First-principles data

## GeSiC2 in P-6m2, -2% uniaxial strain along [1-100]
r²SCAN+D3(BJ) results
CBM effective mass: 0.46 mₑ

## fcc Fe
MACE-MPA-0 (machine-learned potential) results
remark: not the ground state
G_VRH: 75.59 GPa
isotropic Young's modulus in the Voigt–Reuss–Hill (VRH) scheme: 162.3 GPa
elastic stiffness c11: 113.7 GPa
elastic stiffness c12: 38.25 GPa
elastic stiffness c44: 120.0 GPa
experimental value: Young's modulus = 120 GPa (austenite (fcc), 1185 K, dynamic technique), C11 = 154 GPa (fcc, 1428 K), C12 = 122 GPa (γ (fcc), single crystal, 1428 K, adiabatic, approximate), C44 = 77 GPa (fcc, 1428 K); Fe (Im-3m): shear modulus = 81.6 GPa (293 K)

## Li3Na5Te4 in P-43m
DFT (LDA) results
isotropic aggregate VP: 3.524 km/s
polycrystalline transverse sound velocity: 1.905 km/s
Debye characteristic temperature from elastic data: 210.7 K

## Sr2VO4(OH) in P21/c, window: 700 1400
DFT (r2SCAN) results
Raman shift of the strongest line from 700 to 1400 cm⁻¹: 848 cm^-1
absolute Raman efficiency of the dominant line in the 700–1400 cm⁻¹ window: 91.5 10⁻⁹ per cm and steradian
total Raman dS/dΩ (non-LO modes, 700–1400 cm⁻¹): 196.5 10⁻⁹ per cm and steradian
area of the most intense Raman band in the 700–1400 cm⁻¹ range as a percentage of the full-spectrum area: 17 %
highest zone-centre vibrational wavenumber excluding the longitudinal-optical (LO) shift: 3517 cm^-1

## PbFe2O4 in I-4
r²SCAN+U results
maximum local magnetic moment: 3.71 Bohr magnetons
μ_0M_s: 0.00 T
min(E_non-FM) − EFM: -300 meV per magnetic atom

## CaSeO4 in I41/a
r²SCAN+rVV10 results
net spin moment: 0.0 μB/atom

## Ti2ClF5 in C2/m
r²SCAN+rVV10 results
formation energy: -3.3 eV/atom

## Be2Ni6H3 in P4/mmm
DFT (r2SCAN) results
net spin moment: 0.0 μB/atom

## AlB2P2As in I-4m2
DFT (PBEsol) results
polycrystalline transverse sound velocity: 5.072 km/s
Debye characteristic temperature from elastic data: 677.0 K

## Al2GaN3 in I4/mmm, (100)-plane biaxial strain: -2.25%
GW (G0W0@PBE) results
theoretical Eg (direct): 4.896 eV
experimental value: Al2GaN3 (alloy, P63mc): band gap = 4.87 eV (film, optical transmittance and reflectance)

## TlBa2NbO6 in C2/m
DFT (r2SCAN) results
ρ_calc: 7.41 g/cm3
decomposition energy ΔEd (compound minus competing phases): -28 meV atom⁻¹
cohesive energy per atom: 5.57 eV/atom

## Hg4Zr3Sc in R-3m
DFT (r2SCAN) results
atomic volume: 21 Å3/atom

## 1T-Nb2CS2 in P-3m1
r²SCAN+D4 results
formation energy: -1.1 eV/atom

## Na2HI in P4/mmm
MS2 results
theoretical band-gap energy: 3.4 eV

## L21-AlNi2Ti
DFT (r2SCAN) results
atomic volume: 12 Å3/atom

## Ru2RhTa in P4/mmm
DFT (PBEsol) results
ρ_calc: 14.13 g/cm3
nearest-neighbor distance averaged over all atoms: 2.714 Å
lattice parameter a: 3.838 Å
cell length c: 3.877 Å
⟨d⟩ from the Ru site to its 12 NNs: 2.723 Å

## ThTe2 in Pnma, gap: G0W0, wavelength: 1064, thickness: 500
derived from G0W0@r²SCAN results
theoretical G₀W₀ quasiparticle band gap: 0.71 eV

## NH4NiBr3 in I4/mcm
DFT (r2SCAN) results
ρ_calc: 3.90 g/cm3
decomposition energy ΔEd (compound minus competing phases): 44 meV atom⁻¹
cohesive energy per atom: 3.11 eV/atom

## Ca3GeP in Pm-3m
DFT (PBEsol) results
bulk modulus K: 38 GPa

## Au4CaSrO8 in I-4, neutral O vacancy (V_O) (site 1 of 2), 28 atoms per supercell
DFT (PBEsol) results
largest atomic shift in the host crystal: 0.329 Å

## TlNi2Se2 in I4/mmm
DFT (PBE) results
ρ_calc: 7.73 g/cm3
decomposition energy ΔEd (compound minus competing phases): 42 meV atom⁻¹
cohesive energy per atom: 3.62 eV/atom
DOS at the Fermi level: 0.97 per eV per atom

## InGaSe2 in R3m, sheet, 2 layers
PET-MAD-S 1.6+D3(BJ) (machine-learned potential) results
energy of cleavage: 0.3 J/m^2

## Bi2SnO2F4 in Cmcm
DFT (PBE) results
net spin moment: 0.0 μB/atom

## Ga2PAs in R-3m, on the lattice of Al2PAs
DFT (LDA) results
electronic density of states near the Fermi level (within about 0.2 eV): 0.453 states/eV per atom
mean Fermi velocity ⟨vF⟩: 8.516 10⁵ m/s

## rorisite (CaFCl) in P4/nmm
PET-OMat-S (machine-learned potential) results
atomic volume: 18 Å3/atom
experimental value: volume = 17.23 Å³/atom (diffraction)

## PtRb2C2 in P-3m1, with the lattice vectors of Cs2PtC2
DFT (PBE) results
minimum optical phonon frequency ω_min at the Γ point (imaginary modes negative): 29.02 cm^-1

## Mo3C2 in Immm
r²SCAN+rVV10 results
atomic volume: 12 Å3/atom

## Y2AsTe in R-3m
r²SCAN+rVV10 results
ρ_calc: 5.92 g/cm3
decomposition energy ΔEd (compound minus competing phases): 13 meV atom⁻¹
cohesive energy per atom: 5.34 eV/atom
DOS at the Fermi level: 0.38 per eV per atom

## PtRb2Si2 in P-3m1
DFT (PBEsol) results
atomic volume: 40 Å3/atom

## Be2Pt3Dy in P6/mmm
DFT (r2SCAN) results
bulk modulus K: 182 GPa

## Sr2GdAlO5 in Fmmm
DFT (r2SCAN) results
ρ_calc: 5.97 g/cm3
decomposition energy ΔEd (compound minus competing phases): 27 meV atom⁻¹
cohesive energy per atom: 6.13 eV/atom

## bcc V, 8 GPa
DFT (r2SCAN) results
electronic density of states near the Fermi level (within about 0.2 eV): 1.595 states/eV per atom
mean Fermi velocity ⟨vF⟩: 4.322 10⁵ m/s
isotropically averaged Drude plasma energy: 8.552 eV
mean ρ0 × λ over crystal directions: 3.398 10⁻¹⁶ Ω m²
experimental value: V (Im-3m) at ambient pressure: plasma energy = 4.9 eV (295 K, Drude fit)